Calculated properties

monoclinic Sr3Cu4Zn2 in C2/m by r2SCAN → shear modulus 16.4 GPa, Young's modulus 43.7 GPa, Poisson ratio 0.33, density 5.39 g/cm³, hydrostatic bulk modulus 41.5 GPa, universal anisotropy index 1.8
monoclinic Sr2(CN2)Cl2 in C2/m, substitutional Co impurity at the Sr site by r2SCAN with HSE06 band edges (remark: further charges may be stable) → unpaired electrons (charge +1) 4, unpaired electrons (charge 0) 3, unpaired electrons (charge -1) 2, unpaired electrons (charge -2) 1
tetragonal La2InSn9 in P4/mmm by r2SCAN → states at the Fermi level per eV per atom of its element (La 5d) 0.37, states at the Fermi level per eV per atom of its element (La 4f) 0.16, states at the Fermi level per eV per atom of its element (In 5s) 0.12, states at the Fermi level per eV per atom of its element (In 5p) 0.15, states at the Fermi level per eV per atom of its element (Sn 5s) 0.062, states at the Fermi level per eV per atom of its element (Sn 5p) 0.35
BeZnSi2As4 in I-4 by r2SCAN → density 4.43 g/cm³, energy above competing phases 10 meV/atom
Co3Rh in Pm-3m by PBEsol → lowest optical phonon at the zone centre (negative if imaginary) 143.2 cm⁻¹
orthorhombic CoNi2 in Immm by r2SCAN → energy of the cheapest swap of two unlike atoms 0.15 eV
rhombohedral Sn3PS4F3 in R3 by r2SCAN → r2SCAN gap without the coupling 2.57 eV
cubic Mn2ZrAl in Fm-3m by r2SCAN → magnetisation 1.03 T, spin polarisation at Fermi level -26 %
tetragonal BaScSe2F in P4/mmm by HSE06 with spin–orbit coupling → undoped conductivity over relaxation time (a, 900 K) 8.8e-05 ×10¹⁸ per Ω m s, undoped conductivity over relaxation time (c, 900 K) 1.1e-05 ×10¹⁸ per Ω m s
tetragonal BaB2C2 in I4/mcm, 300 K by r2SCAN → lattice thermal conductivity 33 W/(m K), isotopically pure lattice thermal conductivity 36 W/(m K), lattice thermal conductivity in 100 nm grains 21 W/(m K), lattice thermal diffusivity 19 mm²/s, isochoric heat capacity 1.79 MJ/(m³ K), heat capacity weighted anharmonic linewidth percent of frequency 0.62
TaPt2 in I4/mmm by HSE06 → volume 16.0 Å³ per atom; vs experimental value: TaPt2 (Cmcm): volume 15.90 Å³/atom (diffraction)
orthorhombic BaCd2 in Imma by r2SCAN → states at the Fermi level 0.58 per eV per atom
L12 TiPt3 in Pm-3m, substitutional Re impurity at the Pt site, 1-in-24 replacement by HSE12s → density of states within about 0.4 eV of the Fermi level 0.288 states/eV per atom
trigonal Ba2NiSn6 in P-3m1 by r2SCAN → bulk modulus 32 GPa
Ba3FeSbO7 in I4mm by r2SCAN+U and HSE06 (remark: signs depend on the cell's orientation) → piezoelectric stress coefficient (e15) -0.32 C/m², piezoelectric stress coefficient (e31) -0.18 C/m², piezoelectric stress coefficient (e33) -1.07 C/m²
monoclinic CeY2PuSe4 in P2/m by r2SCAN → calculated band gap 0.00 eV
monoclinic Tl3PaV2Se6 in C2/m by r2SCAN+rVV10 shifted to the HSE06 gap → refractive index at long wavelengths 3.08, electronic permittivity 9.48, refractive index at 589 nm 3.62, birefringence at long wavelengths 0.018, birefringence at 589 nm 0.484, onset of direct absorption at 1 per μm 1.55 eV
β-Na2S2 in P6_3/mmc, holes by r2SCAN with spin–orbit coupling → Seebeck coefficient at 900 K (doping 1e+18 per cm³) 813 μV/K, Seebeck coefficient at 900 K (doping 1e+19 per cm³) 615 μV/K, Seebeck coefficient at 900 K (doping 1e+20 per cm³) 417 μV/K, Seebeck coefficient at 900 K (doping 1e+21 per cm³) 221 μV/K
monoclinic Ca2In3Cu2 in C2/m by PBEsol → density of states within about 0.2 eV of the Fermi level 0.458 states/eV per atom
chalcopyrite ZnGeAs2, (110) plane strained biaxially by +1.2% by evGW0@r2SCAN → calculated band gap 1.05 eV; vs experimental value: unstrained ZnGeAs2 (I-42d): band gap 1.16 eV (thermal gap, extrapolated to 0 K, conductivity)
zircon (ZrSiO4), silicon–oxygen divacancy by PBE0 (remark: the host may rearrange around v_O–v_Si(+1); v_O–v_Si can rearrange into a lower defect) → transition level above valence band (+1/-2) 2.83 eV
Ca3Pd4Al4 in Immm by r2SCAN → states at the Fermi level 0.39 per eV per atom
cubic Na2CdIn in F-43m, spin-orbit: if heavy by r2SCAN → resistivity at 300 K of a square wire 8 nm wide in r2SCAN, with any correction for spin-orbit coupling 35.0 μΩ cm
monoclinic Ti3O5 in P2/c by r2SCAN+U → bulk over shear modulus 2.44, longitudinal sound speed 8.39 km/s, transverse sound speed 4.32 km/s, mean sound speed 4.84 km/s, Debye temperature 649 K, minimum lattice thermal conductivity 1.9 W/(m K)